With DFT (r2SCAN), we obtain for KRbTlI3 (C2/c) a mean electronic relative permittivity of 3.364 and a long-wavelength refractive index (mean over directions) of 1.834. Calculations on rhombohedral HfLi2Br6 (No. 148) with PBEsol+U+D3(BJ) yield a mean electronic relative permittivity of 3.660, a long-wavelength refractive index (mean over directions) of 1.913 and a birefringence (extraordinary less ordinary index) of -0.145. With HLE16, we obtain for trigonal MgO (No. 156) a mean electronic relative permittivity of 2.458, a long-wavelength refractive index (mean over directions) of 1.568 and a birefringence (extraordinary less ordinary index) of 0.009. In experiments on MgO (Fm-3m), the refractive index is 1.736 (mean index). In experiments on MgO (phase not stated), the electronic permittivity is 2.95 (square of refractive index, labelled sodium D line). With DFT (PBEsol), we obtain for tetragonal SnCdBeSiP4 (No. 82) a mean electronic relative permittivity of 11.37 and a long-wavelength refractive index (mean over directions) of 3.372. With DFT-LDA, we obtain for Sr3As2 (P-3m1) (remark: doubtful) a mean electronic relative permittivity of 9.146 and a long-wavelength refractive index (mean over directions) of 3.024. Calculations on orthorhombic CaS3 (No. 41) with BLYP (remark: doubtful) yield a mean electronic relative permittivity of 5.904 and a long-wavelength refractive index (mean over directions) of 2.430. With DFT (PBEsol), we obtain for rhombohedral Al4ZnAs4S (No. 160) (+2.4% isotropic strain within the (0001) plane) (remark: doubtful) a mean electronic relative permittivity of 9.073 and a long-wavelength refractive index (mean over directions) of 3.012. With DFT (PBEsol), we obtain for orthorhombic Ga2BP3 (No. 44) (remark: doubtful) a mean electronic relative permittivity of 10.87, a mean lattice thermal conductivity at 300 K of 49.14 W/(m K), a mean lattice thermal conductivity at 300 K with a single isotope of each element of 51.91 W/(m K) and a long-wavelength refractive index (mean over directions) of 3.298. Calculations on orthorhombic LaKGe2O6 (No. 44) with DFT (PBEsol) (remark: doubtful) yield a mean electronic relative permittivity of 5.405 and a long-wavelength refractive index (mean over directions) of 2.325. With DFT (r2SCAN), we obtain for monoclinic ordered Ba0.5Sr1.5GeSe4 (No. 6) a mean electronic relative permittivity of 5.388 and a long-wavelength refractive index (mean over directions) of 2.321. With DFT (PBEsol), we obtain for rhombohedral Zn2Hg2BeS5 (No. 160) (remark: doubtful) a mean electronic relative permittivity of 7.575, a mean lattice thermal conductivity at 300 K of 2.002 W/(m K), a lattice thermal conductivity across the c axis at 300 K of 2.702 W/(m K), a lattice thermal conductivity along the c axis at 300 K of 0.600 W/(m K), a mean lattice thermal conductivity at 300 K with a single isotope of each element of 2.047 W/(m K) and a long-wavelength refractive index (mean over directions) of 2.752. With DFT (r2SCAN), we obtain for cubic TaTlSr2O6 (No. 225) a mean electronic relative permittivity of 4.472, a long-wavelength refractive index (mean over directions) of 2.115 and a birefringence (extraordinary less ordinary index) of 0.000. Calculations on tetragonal TlRb2CsCl4 (No. 139) with DFT (r2SCAN) yield a mean electronic relative permittivity of 2.649, a long-wavelength refractive index (mean over directions) of 1.627 and a birefringence (extraordinary less ordinary index) of -0.008. Calculations on tetragonal ordered Zr0.5Ti0.5O2 (No. 113) (-1% strain applied along the [001] axis) with DFT (PBEsol) yield a mean electronic relative permittivity of 6.343, a long-wavelength refractive index (mean over directions) of 2.518 and a birefringence (extraordinary less ordinary index) of 0.151. Measurements on Zr0.5Ti0.5O2 (Pbcn) find a refractive index of 2.2 (film, at 500 nm). Calculations on rhombohedral AgCaBaNaBr6 (No. 146) with r2SCAN+D3(BJ)-ATM yield a mean electronic relative permittivity of 3.137, a long-wavelength refractive index (mean over directions) of 1.771 and a birefringence (extraordinary less ordinary index) of -0.003. With DFT (PBEsol), we obtain for tetragonal In2CdS4 (No. 121) (remark: doubtful) a mean electronic relative permittivity of 6.346 and a long-wavelength refractive index (mean over directions) of 2.519. In experiments on In2CdS4 (Fd-3m), the refractive index is 2.55. In experiments on In2CdS4 (Fd-3m), the electronic permittivity is 6.5. With DFT (PBEsol), we obtain for Lu3ScSe3O4 (Amm2) (remark: doubtful: the k-mesh, or the interpolation on it, may be too coarse) a mean electronic relative permittivity of 21.35. With DFT (r2SCAN), we obtain for tetragonal ZnLa2SrO5 (No. 140) a mean electronic relative permittivity of 4.341, a long-wavelength refractive index (mean over directions) of 2.083 and a birefringence (extraordinary less ordinary index) of -0.049. Calculations on monoclinic BiSbV2O8 (No. 3) with DFT (PBEsol) yield a mean electronic relative permittivity of 4.821 and a long-wavelength refractive index (mean over directions) of 2.196. Calculations on AgBC4P3N (R3m) with DFT (PBEsol) yield a mean electronic relative permittivity of 3.563, a long-wavelength refractive index (mean over directions) of 1.888 and a birefringence (extraordinary less ordinary index) of -0.233. With DFT (PBEsol), we obtain for monoclinic AgY2NaSe4 (No. 10) a mean electronic relative permittivity of 7.860 and a long-wavelength refractive index (mean over directions) of 2.804. With DFT (PBEsol), we obtain for monoclinic Au2CaSiSTe3 (No. 8) (remark: doubtful) a mean electronic relative permittivity of 12.34 and a long-wavelength refractive index (mean over directions) of 3.513. Calculations on orthorhombic YBO2Se (No. 36) with r2SCAN+D3(BJ) yield a mean electronic relative permittivity of 3.956 and a long-wavelength refractive index (mean over directions) of 1.989. With DFT (r2SCAN), we obtain for cubic GaAgCs2F6 (No. 225) a mean electronic relative permittivity of 2.516, a long-wavelength refractive index (mean over directions) of 1.586 and a birefringence (extraordinary less ordinary index) of 0.000.